{"formula": "ordered La₂Ru₂Al₀.₅Ga₀.₅", "sg": "C2", "xc": "HSE06", "atomic volume [A^3/atom]": 22.0}
{"formula": "ZrIrPb", "sg": "P6̄2m", "xc": "r2SCAN", "atomic volume [A^3/atom]": 20.1}
{"formula": "zabuyelite (Li₂CO₃)", "expt.": "volume = 9.74 Å³/atom (diffraction)", "xc": "HSE06", "atomic volume [A^3/atom]": 9.8}
{"formula": "GaCrMoTe₄", "sg": "P3m1", "xc": "r²SCAN+rVV10", "atomic volume [A^3/atom]": 25.9}
{"formula": "Mn₅SiC", "sg": "Cmcm", "expt.": "Mn5SiC (Cmc21): volume = 11.16 Å³/atom (diffraction)", "xc": "r2SCAN", "atomic volume [A^3/atom]": 11.2}
{"formula": "CePdZn", "sg": "Pnma", "xc": "r2SCAN", "atomic volume [A^3/atom]": 20.8}
{"formula": "WMo₂Te₆", "sg": "C2/m", "case": "biaxially strained by +2.4% in the (001) plane", "xc": "rVV10", "atomic volume [A^3/atom]": 27.6}
{"formula": "Au₂AgGa₂", "sg": "P3̄m1", "xc": "r2SCAN", "atomic volume [A^3/atom]": 18.7}
{"formula": "C₁₃H₁₅N₃O₂", "sg": "P2₁/m", "xc": "r²SCAN+rVV10", "atomic volume [A^3/atom]": 8.6}
{"formula": "K₂LiYI₆", "sg": "Fm3̄m", "xc": "PBEsol", "atomic volume [A^3/atom]": 40.1}
{"formula": "Sr2InO3F", "sg": "P4/nmm", "xc": "HISS", "atomic volume [A^3/atom]": 15.5}
{"formula": "LiBrF₆", "sg": "R3̄m", "xc": "HSE06", "atomic volume [A^3/atom]": 17.5}
{"formula": "TlAu2GaS4", "sg": "I-4", "xc": "HSE06+D3", "atomic volume [A^3/atom]": 22.3}
{"formula": "Pt₃SiGe", "sg": "Cmcm", "xc": "PBEsol", "atomic volume [A^3/atom]": 15.5}
{"formula": "Co₂Ni₂AgAl₅", "sg": "P2/m", "case": "P = 4 GPa", "xc": "r2SCAN", "atomic volume [A^3/atom]": 12.1}
{"formula": "CV2", "sg": "P-3m1", "case": "+1.2% uniaxial strain along [0001]", "expt.": "unstrained CV2 (Pbcn): volume = 10.99 Å³/atom (diffraction)", "xc": "PET-MAD-S 1.6 (machine-learned potential)", "atomic volume [A^3/atom]": 10.8}
{"formula": "YZr₂N₃", "sg": "P3̄m1", "xc": "r2SCAN", "atomic volume [A^3/atom]": 12.8}
{"formula": "ordered AlSb₀.₅P₀.₅", "sg": "I4̄2d", "xc": "r2SCAN", "atomic volume [A^3/atom]": 24.5}
{"formula": "RuPt₆Zn", "sg": "P4/mmm", "xc": "r2SCAN", "atomic volume [A^3/atom]": 15.0}
{"formula": "WPd₂", "sg": "Immm", "xc": "r2SCAN", "atomic volume [A^3/atom]": 14.8}
{"formula": "Ba₄PbTi₃O₁₂", "sg": "Imm2", "xc": "r2SCAN", "atomic volume [A^3/atom]": 13.6}
{"formula": "U₃O₈", "sg": "P6̄2m", "case": "NSP calculation", "expt.": "U3O8 (C222): volume = 15.08 Å³/atom (diffraction)", "xc": "r²SCAN+U", "atomic volume [A^3/atom]": 15.1}
{"formula": "Mg3Ga2Al2B8", "sg": "P-3m1", "xc": "r2SCAN", "atomic volume [A^3/atom]": 10.7}
{"formula": "Ag3PO4", "sg": "P-3m1", "case": "+0.5% uniaxial strain along [11-20]", "expt.": "unstrained Ag3PO4 (P-43n): volume = 13.68 Å³/atom (diffraction)", "xc": "PET-OMAD-S (machine-learned potential)", "atomic volume [A^3/atom]": 13.5}
{"formula": "KSr₃SbO₆", "sg": "C2/c", "xc": "r2SCAN", "atomic volume [A^3/atom]": 15.8}
{"formula": "ordered K₀.₂₅Na₀.₇₅O₂", "sg": "C2/m", "xc": "r²SCANh", "atomic volume [A^3/atom]": 14.2}
{"formula": "Rb₂Li₂HfTe₄", "sg": "C222", "xc": "r²SCAN+rVV10", "atomic volume [A^3/atom]": 35.0}
{"formula": "hcp Co", "expt.": "volume = 11.08 Å³/atom (diffraction)", "xc": "optB88-vdW", "atomic volume [A^3/atom]": 10.8}
{"formula": "ordered Cs₀.₅Rb₁.₅Te", "sg": "P4̄m2", "xc": "r²SCAN+D3(BJ)", "atomic volume [A^3/atom]": 52.8}
{"formula": "Yb2CoRuO6", "sg": "P-1", "xc": "r²SCAN+U", "atomic volume [A^3/atom]": 11.5}
{"formula": "CaPtCuSi₂", "sg": "I4̄m2", "xc": "PET-OMat-S (machine-learned potential)", "atomic volume [A^3/atom]": 17.0}
{"formula": "MgZnInCl₅", "sg": "C2/c", "xc": "r²SCAN+rVV10", "atomic volume [A^3/atom]": 25.2}